First-principles data

Na2NiCrF7 in Imma, (011)-oriented surface, terminated by F (out of 3 F) over F, from the bulk band edges; HSE; surface EA 3.5 eV
Ba5Nb2O10 in Cmc21, (110)-oriented surface, terminated by a half layer of Ba4O2 over O, from the bulk band edges; HSE; surface EA 0.7 eV
6H-ZnSe in P63mc, (21-30)-oriented surface, terminated by a half layer of ZnSe over ZnSe, from the bulk band edges; HSE; surface EA 3.9 eV [measured: ZnSe (cubic, F-43m): surface electron affinity 4.09 eV]
ordered In0.5Al0.5S in C2, (100)-oriented surface, t_film = 10.0 Å; HSEsol; surface EA 3.1 eV
BaGa(BO3)F2 in P63/m, (0001)-oriented surface, terminated by F over Ba, from the bulk band edges; HSE; surface EA 0.1 eV
YMoN3 in P21/m, (110)-oriented surface, t_film = 11.9 Å; mBEEF; surface EA 4.1 eV
rock-salt CaTe in Fm-3m, (210)-oriented surface, terminated by CaTe over CaTe, from the bulk band edges; HSE; surface EA 2.7 eV [measured: CaTe (Fm-3m): surface electron affinity 3.53 eV (temperature dependence of conductivity and thermionic emission)]
GdF3 in Pnma, (010) surface, 10.4 Å film; GGA-PBEsol; surface EA 4.4 eV